DFT results

formula, space group, case, measured, method, result
monoclinic ZrGaAuO4, "C2/c, No. 15", -, -, "PET-MAD, harmonic, on a structure that the potential relaxed and DFT didn't", "ω_upper/ω_lower of the lowest phonon gap (MLIP, 1 if none) 1; zero-point energy from a machine-learned potential 62.0 meV per atom; vibrational entropy at 298 K by a learned potential 156.1 J/(mol K)"
monoclinic RuB26N27, "Cm, No. 8", -, -, "a learned potential, harmonic, on a structure that the potential relaxed and DFT didn't", "ω_upper/ω_lower of the lowest phonon gap (MLIP, 1 if none) 1.01; zero-point energy from a machine-learned potential 153.0 meV per atom; vibrational entropy at 298 K by a learned potential 405 J/(mol K)"
monoclinic Hf2SiO6, "P2/c, No. 13", -, -, "PET-MAD, harmonic, on a structure that the potential relaxed and DFT didn't", "ω_upper/ω_lower of the lowest phonon gap (MLIP, 1 if none) 1.02; zero-point energy from a machine-learned potential 79.4 meV per atom; vibrational entropy at 298 K by a learned potential 155.7 J/(mol K)"
monoclinic BiCuC2O6, "P2_1, No. 4", -, -, "PET-MAD, harmonic, on a structure that the potential relaxed and DFT didn't", "ω_upper/ω_lower of the lowest phonon gap (MLIP, 1 if none) 1.06; zero-point energy from a machine-learned potential 98.3 meV per atom; vibrational entropy at 298 K by a learned potential 206 J/(mol K)"
GaB, Im-3, -, -, "PET-MAD, harmonic, on a structure that the potential relaxed and DFT didn't", "ω_upper/ω_lower of the lowest phonon gap (MLIP, 1 if none) 1.24; zero-point energy from a machine-learned potential 76.4 meV per atom; vibrational entropy at 298 K by a learned potential 45.4 J/(mol K)"
Ba2GaSe3, P21/m, -, -, "PET-MAD, harmonic, on a structure that the potential relaxed and DFT didn't", "ω_upper/ω_lower of the lowest phonon gap (MLIP, 1 if none) 1.03; zero-point energy from a machine-learned potential 21.1 meV per atom; vibrational entropy at 298 K by a learned potential 263.4 J/(mol K)"
monoclinic Ni3Ba3As4, "C2/m, No. 12", -, -, "PET-MAD, harmonic, on a structure that the potential relaxed and DFT didn't", "ω_upper/ω_lower of the lowest phonon gap (MLIP, 1 if none) 1; zero-point energy from a machine-learned potential 24.0 meV per atom; vibrational entropy at 298 K by a learned potential 414 J/(mol K)"
monoclinic Sr6Ge, "P2_1/m, No. 11", -, -, "PET-OMat, harmonic, on a structure that the potential relaxed and DFT didn't", "ω_upper/ω_lower of the lowest phonon gap (MLIP, 1 if none) 1; zero-point energy from a machine-learned potential 14.9 meV per atom; vibrational entropy at 298 K by a learned potential 357.0 J/(mol K)"
trigonal Ag3SbO3, "P-31m, No. 162", -, -, "PET-MAD, harmonic, on a structure that the potential relaxed and DFT didn't", "ω_upper/ω_lower of the lowest phonon gap (MLIP, 1 if none) 1.28; zero-point energy from a machine-learned potential 51.1 meV per atom; vibrational entropy at 298 K by a learned potential 205.8 J/(mol K)"
Y6CrGe, Amm2, -, -, "PET-OMat, harmonic, on a structure that the potential relaxed and DFT didn't", "ω_upper/ω_lower of the lowest phonon gap (MLIP, 1 if none) 1.04; zero-point energy from a machine-learned potential 20.2 meV per atom; vibrational entropy at 298 K by a learned potential 345.6 J/(mol K)"
orthorhombic Nb2RuO6, "Pbcn, No. 60", -, -, "PET-MAD, harmonic, on a structure that the potential relaxed and DFT didn't", "ω_upper/ω_lower of the lowest phonon gap (MLIP, 1 if none) 1.03; zero-point energy from a machine-learned potential 66.7 meV per atom; vibrational entropy at 298 K by a learned potential 163.8 J/(mol K)"
tetragonal Ti4Fe2GdNaO12, "P4_2mc, No. 105", -, -, "a learned potential, harmonic, on a structure that the potential relaxed and DFT didn't", "ω_upper/ω_lower of the lowest phonon gap (MLIP, 1 if none) 1; zero-point energy from a machine-learned potential 65.8 meV per atom; vibrational entropy at 298 K by a learned potential 376 J/(mol K)"
monoclinic Sn4Sc3B, "P2/c, No. 13", -, -, "PET-MAD, harmonic, on a structure that the potential relaxed and DFT didn't", "ω_upper/ω_lower of the lowest phonon gap (MLIP, 1 if none) 1.26; zero-point energy from a machine-learned potential 35.1 meV per atom; vibrational entropy at 298 K by a learned potential 274.4 J/(mol K)"
monoclinic Ni4HfAs4, "C2/m, No. 12", -, -, "PET-MAD, harmonic, on a structure that the potential relaxed and DFT didn't", "ω_upper/ω_lower of the lowest phonon gap (MLIP, 1 if none) 1; zero-point energy from a machine-learned potential 31.2 meV per atom; vibrational entropy at 298 K by a learned potential 295.2 J/(mol K)"
trigonal CuBaRb2, "P-3m1, No. 164", -, -, "a learned potential, harmonic, on a structure that the potential relaxed and DFT didn't", "ω_upper/ω_lower of the lowest phonon gap (MLIP, 1 if none) 1; zero-point energy from a machine-learned potential 11.3 meV per atom; vibrational entropy at 298 K by a learned potential 237.6 J/(mol K)"
orthorhombic SnCdAsP, "I2_12_12_1, No. 24", element: Sn, -, "a learned potential, harmonic, on a structure that the potential relaxed and DFT didn't", "ω_upper/ω_lower of the lowest phonon gap (MLIP, 1 if none) 1.12; zero-point energy from a machine-learned potential 32.8 meV per atom; vibrational entropy at 298 K by a learned potential 141.6 J/(mol K); Sn-projected average phonon frequency ⟨ω⟩ (ML potential) 138 cm-1; single-axis rms vibrational amplitude of tin at 298 K with a machine learning interatomic potential 0.098 angstrom"
tetragonal Si2OS3, "P-4n2, No. 118", -, -, "a learned potential, harmonic, on a structure that the potential relaxed and DFT didn't", "ω_upper/ω_lower of the lowest phonon gap (MLIP, 1 if none) 1.15; zero-point energy from a machine-learned potential 69.9 meV per atom; vibrational entropy at 298 K by a learned potential 124.8 J/(mol K)"
tetragonal RuSr3O5, "P4/mbm, No. 127", -, -, "PET-OMat, harmonic, on a structure that the potential relaxed and DFT didn't", "ω_upper/ω_lower of the lowest phonon gap (MLIP, 1 if none) 1.1; zero-point energy from a machine-learned potential 48.4 meV per atom; vibrational entropy at 298 K by a learned potential 232.2 J/(mol K)"
hexagonal Ti3ZnN2, "P6_3/mmc, No. 194", "element: Zn, at: M", -, "a learned potential, harmonic, on a structure that the potential relaxed and DFT didn't", "ω_upper/ω_lower of the lowest phonon gap (MLIP, 1 if none) 1.36; zero-point energy from a machine-learned potential 63.9 meV per atom; vibrational entropy at 298 K by a learned potential 117.0 J/(mol K); ML-potential lowest phonon wavenumber at q = M (negative for an imaginary mode) 91 cm-1; Zn-projected average phonon frequency ⟨ω⟩ (ML potential) 126 cm-1; single-axis rms vibrational amplitude of zinc at 298 K with a machine learning interatomic potential 0.098 angstrom"
In2IrO5, C2/m, -, -, "PET-MAD, harmonic, on a structure that the potential relaxed and DFT didn't", "ω_upper/ω_lower of the lowest phonon gap (MLIP, 1 if none) 1; zero-point energy from a machine-learned potential 64.9 meV per atom; vibrational entropy at 298 K by a learned potential 159.2 J/(mol K)"
rhombohedral Zr4BaTe8, "R-3m, No. 166", -, -, "a learned potential, harmonic, on a structure that the potential relaxed and DFT didn't", "ω_upper/ω_lower of the lowest phonon gap (MLIP, 1 if none) 1.03; zero-point energy from a machine-learned potential 21.4 meV per atom; vibrational entropy at 298 K by a learned potential 562 J/(mol K)"
cubic pyrochlore scandium pyrogermanate (Sc2Ge2O7), -, -, -, "a learned potential, harmonic, on a structure that the potential relaxed and DFT didn't", "ω_upper/ω_lower of the lowest phonon gap (MLIP, 1 if none) 1.12; zero-point energy from a machine-learned potential 78.7 meV per atom; vibrational entropy at 298 K by a learned potential 169 J/(mol K)"
hexagonal Mo2InN3, "P-6m2, No. 187", -, -, "PET-MAD, harmonic, on a structure that the potential relaxed and DFT didn't", "ω_upper/ω_lower of the lowest phonon gap (MLIP, 1 if none) 1.43; zero-point energy from a machine-learned potential 68.0 meV per atom; vibrational entropy at 298 K by a learned potential 111.0 J/(mol K)"
Ba2NiAlN3, P21/c, -, -, "PET-OMat, harmonic, on a structure that the potential relaxed and DFT didn't", "ω_upper/ω_lower of the lowest phonon gap (MLIP, 1 if none) 1.09; zero-point energy from a machine-learned potential 55.2 meV per atom; vibrational entropy at 298 K by a learned potential 188.3 J/(mol K)"
rhombohedral CuGaO2 (copper gallium oxide), "R-3m, No. 166", -, standard entropy = 83.3 J/(mol K) (298 K), "a learned potential, harmonic, on a structure that the potential relaxed and DFT didn't", "ω_upper/ω_lower of the lowest phonon gap (MLIP, 1 if none) 1.08; zero-point energy from a machine-learned potential 67.2 meV per atom; vibrational entropy at 298 K by a learned potential 78.8 J/(mol K)"
trigonal SnCd12Sr5As12, "P-31m, No. 162", element: Sn, -, "a learned potential, harmonic, on a structure that the potential relaxed and DFT didn't", "ω_upper/ω_lower of the lowest phonon gap (MLIP, 1 if none) 1; zero-point energy from a machine-learned potential 22.1 meV per atom; vibrational entropy at 298 K by a learned potential 1254 J/(mol K); Sn-projected average phonon frequency ⟨ω⟩ (ML potential) 55 cm-1; single-axis rms vibrational amplitude of tin at 298 K with a machine learning interatomic potential 0.183 angstrom"
hexagonal Ni3WP4, "P-6m2, No. 187", -, -, "PET-MAD, harmonic, on a structure that the potential relaxed and DFT didn't", "ω_upper/ω_lower of the lowest phonon gap (MLIP, 1 if none) 1; zero-point energy from a machine-learned potential 44.8 meV per atom; vibrational entropy at 298 K by a learned potential 203.2 J/(mol K)"
rhombohedral Ag3PrTe3, "R-3, No. 148", -, -, "a learned potential, harmonic, on a structure that the potential relaxed and DFT didn't", "ω_upper/ω_lower of the lowest phonon gap (MLIP, 1 if none) 1.17; zero-point energy from a machine-learned potential 17.2 meV per atom; vibrational entropy at 298 K by a learned potential 338.8 J/(mol K)"
orthorhombic HfGdLiO4, "Pnma, No. 62", -, -, "PET-OMat, harmonic, on a structure that the potential relaxed and DFT didn't", "ω_upper/ω_lower of the lowest phonon gap (MLIP, 1 if none) 1; zero-point energy from a machine-learned potential 62.0 meV per atom; vibrational entropy at 298 K by a learned potential 142.8 J/(mol K)"
hexagonal InBS3, "P6_1, No. 169", -, -, "PET-MAD, harmonic, on a structure that the potential relaxed and DFT didn't", "ω_upper/ω_lower of the lowest phonon gap (MLIP, 1 if none) 1.09; zero-point energy from a machine-learned potential 57.1 meV per atom; vibrational entropy at 298 K by a learned potential 118.0 J/(mol K)"
neodymium orthoferrite (NdFeO3), -, -, standard entropy = 123.9 J/(mol K) (298.15 K), "a learned potential, harmonic, on a structure that the potential relaxed and DFT didn't", "ω_upper/ω_lower of the lowest phonon gap (MLIP, 1 if none) 1; zero-point energy from a machine-learned potential 59.5 meV per atom; vibrational entropy at 298 K by a learned potential 104.0 J/(mol K)"
triclinic TiNiLa2O6, "P-1, No. 2", -, -, "a learned potential, harmonic, on a structure that the potential relaxed and DFT didn't", "ω_upper/ω_lower of the lowest phonon gap (MLIP, 1 if none) 1; zero-point energy from a machine-learned potential 60.7 meV per atom; vibrational entropy at 298 K by a learned potential 209 J/(mol K)"